First-principles data

Rb3Mn2GeCl9 (P-3m1, trigonal)
functional: r2SCAN+U+rVV10
volume: 26.4 Å³ per atom

MgAg2Al (Fm-3m)
functional: r2SCAN meta-GGA
shear modulus: 38.8 GPa
Young's modulus: 102 GPa
Poisson ratio: 0.31
density: 6.58 g/cm³
hydrostatic bulk modulus: 91.9 GPa
universal anisotropy index: 2.8

GdDyS2Br2 (Pmm2)
functional: HSE06 hybrid DFT
remark: 4f levels left out
theoretical band gap: 3.77 eV

AgInP2Se6 (P-31c, trigonal), Va_In center, in the growth environment that most promotes this defect
functional: r2SCAN+rVV10 with HSE06 band edges
formation energy with Fermi level at valence band top (charge -2): 2.35 eV
formation energy with Fermi level at valence band top (charge -3): 3.69 eV

PtHf11S24 (P-31m), temperature: 300
functional: r2SCAN+rVV10
share of the heat-carrying phonons' scattering that is by four-phonon collisions at 300 K by the Boltzmann equation in r2SCAN: 5.5 %
free path beyond which half of the heat is carried at 300 K by the Boltzmann equation in r2SCAN: 134.0 nm

CeMgTcN3 (P21/m)
functional: r2SCAN meta-GGA
mean Bader basin volume (Ce): 15.6 Å³
mean Bader basin volume (Mg): 5.0 Å³
mean Bader basin volume (Tc): 12.8 Å³
mean Bader basin volume (N): 13.1 Å³

(010)-oriented PuCoAl surface (Amm2, orthorhombic), Pu-terminated, with Co beneath
functional: r2SCAN meta-GGA
outer atoms move out from slab middle (Pu): -0.04 Å

Ca6AsP2I3 (C2/m)
functional: r2SCAN+rVV10 shifted to the HSE06 gap
refractive index at long wavelengths: 2.37
electronic permittivity: 5.60
refractive index at 589 nm: 2.58
birefringence at long wavelengths: 0.009
birefringence at 589 nm: 0.054
onset of direct absorption at 1 per μm: 2.63 eV

Ti3Rh2Cu (P4/mmm)
functional: r2SCAN meta-GGA
field gradient Vzz (Cu): 3.78 ×10²¹ V/m²
field gradient's asymmetry (Cu): 0.00
quadrupole coupling size (Cu): 20.1 MHz
highest NQR line (Cu): 10.1 MHz

Mn2Ga5 (P4/mbm), +3.6% biaxial strain in the (110) plane
functional: r2SCAN meta-GGA
remark: doubtful
volume: 15.7 Å³ per atom
expt.: unstrained Mn2Ga5 (P4/mbm): volume = 15.19 Å³/atom (293 K, diffraction)

NiPdGe (P4/nmm, tetragonal)
functional: r2SCAN meta-GGA
compliances at 0 K (S11 + S12): 4.03 1/TPa
compliances at 0 K (S13): -1.80 1/TPa
compliances at 0 K (S33): 4.99 1/TPa

FeCoAl2 (P4/mmm), Pt substituting for Co, 1 in 8
functional: rev-vdW-DF2
density of states within about 0.4 eV of the Fermi level: 0.785 states/eV per atom
spin polarisation near the Fermi level: -22.71 %
net spin moment of the cell: 2.284 μB
largest spin moment on one atom: 0.325 μB

(001)-oriented Mn2Pt6Ni surface (Fmmm, orthorhombic), 11.6 Å thick film
functional: r2SCAN meta-GGA
remark: not the ground state; doubtful
surface energy: 2.08 J/m²

alpha-quartz GeO2, Ni_Ge center, 11.1% Ni-doped
functional: DFT (PBEsol)
theoretical gap between filled and empty levels: 0.224 eV

NbNi5 (P-62m, hexagonal)
functional: DFT-LDA
density of states within about 0.2 eV of the Fermi level: 0.841 states/eV per atom

B2 LuPd
functional: r2SCAN meta-GGA
states at the Fermi level: 0.52 per eV per atom

MgSeO3 (Pnma, orthorhombic), Va_O center, 8d site (0.18, 0.08, 0.36)
functional: DD-RSH-CAM
transition level above valence band (+2/+1): 2.13 eV
transition level below conduction band (+2/+1): 4.97 eV
transition level above valence band (+1/0): 2.87 eV
transition level below conduction band (+1/0): 4.23 eV

YSi2(11-20) (P6/mmm)/TiS2(0001) (P-3m1)
functional: r2SCAN+rVV10 with HSE06 band edges
remark: this method failed a lab check: a barrier's change between two metals on one substrate
electron barrier: 0.24 eV
hole barrier: 0.37 eV

SrCaP2 (P-62m, hexagonal)
functional: r2SCAN+rVV10
electron effective mass: 0.42 electron masses

Li3SbSe4 (I-42m, tetragonal)
functional: HSE06 hybrid DFT
theoretical band gap: 2.41 eV

CaAu8Zn2 (C2/m, monoclinic)
functional: r2SCAN meta-GGA
mean Bader charge (Ca): 1.41 e
mean Bader charge (Au): -0.34 e
mean Bader charge (Zn): 0.67 e

Ti2MoRu (P4/mmm, tetragonal)
functional: r2SCAN meta-GGA
mean interband ε2 from 800 to 2500 nm: 32

FrMnF3 (Pm-3m), Cu substituting for Mn, 1 in 6
functional: DFT (PBEsol)
net spin moment of the cell: 4 μB
largest spin moment on one atom: 4.341 μB

Ca2Cu3Si (Cm, monoclinic)
functional: r2SCAN meta-GGA
interband ε2 (3 eV): 9.0
interband ε2 (5 eV): 5.5

RhPd2Ga8 (C2/m, monoclinic)
functional: r2SCAN meta-GGA
field gradient Vzz (Rh): 0.92 ×10²¹ V/m²
field gradient's asymmetry (Rh): 0.16
field gradient Vzz (Pd): -1.19 ×10²¹ V/m²
field gradient's asymmetry (Pd): 0.42
quadrupole coupling size (Pd): 19.0 MHz
highest NQR line (Pd): 5.52 MHz

VNb3 (P4/mmm, tetragonal)
functional: r2SCAN meta-GGA
density of states within about 0.2 eV of the Fermi level: 1.618 states/eV per atom
mean Fermi velocity: 4.177 10⁵ m/s
Drude plasma energy (mean over directions): 8.045 eV
Drude plasma energy (in the basal plane): 7.986 eV
Drude plasma energy (along c): 8.161 eV
resistivity times mean free path, ρλ (mean over directions): 4.119 10⁻¹⁶ Ω m²

CrFePt2 (C2/m, monoclinic)
functional: r2SCAN meta-GGA
magnetic moment: 1.50 μB per atom

MgPd2Pt5 (I4/mmm, tetragonal)
functional: r2SCAN meta-GGA
elastic constant (C11): 290 GPa
elastic constant (C12): 193 GPa
elastic constant (C13): 172 GPa
elastic constant (C33): 292 GPa
elastic constant (C44): 90.9 GPa
elastic constant (C66): 114 GPa

TlAgTe3 (C2/c)
functional: r2SCAN+SOC
valence spin splitting: 0.00 meV
valence spin splitting coefficient α: 0.00 eV Å
conduction spin splitting: 0.00 meV
conduction spin splitting coefficient α: 0.00 eV Å

Na2Cu2PaSe4 (C2/m, monoclinic)
functional: r2SCAN meta-GGA
theoretical band gap: 0.60 eV

Os2Si3 (Pbcn, orthorhombic), As_Si center, 8d site (0.13, 0.4, 0.4)
functional: HSE06 hybrid DFT
transition level above valence band (+1/0): 1.42 eV
transition level below conduction band (+1/0): 0.00 eV

CaB12 (Fm-3m)
functional: r2SCAN meta-GGA
elastic constant (C11): 407 GPa
elastic constant (C12): 105 GPa
elastic constant (C44): 236 GPa